HSE predicts that BaSn2P2 (R-3m, rhombohedral) has a calculated band gap of 0.17 eV.
HSE predicts that TaAg (Pm-3m, cubic) (lattice parameters set to TaRu values) has a calculated band gap of 0.00 eV.
r²SCAN gives orthoenstatite-type MgGeO3 (biaxially strained by -2.25% in the (001) plane) a calculated band gap of 3.96 eV. Experimentally, unstrained MgGeO3 (Pbca) has an optical gap of 5.68 eV (polycrystal, 295 K, diffuse reflectance).
r²SCAN+rVV10 predicts that TbErI6 (C2, monoclinic) (remark: 4f levels left out) has a calculated band gap of 2.99 eV.
HSE gives RbGa3Cl8 (C2/m) a calculated band gap of 5.07 eV.
r²SCAN predicts that CaPt4Au (F-43m, cubic) has a calculated band gap of 0.00 eV.
r²SCAN gives Pd2CoCuIn8 (I4/mmm, tetragonal) a calculated band gap of 0.00 eV.
HSE gives LaBiCu2O2Te2 (P4mm) a calculated band gap of 0.68 eV.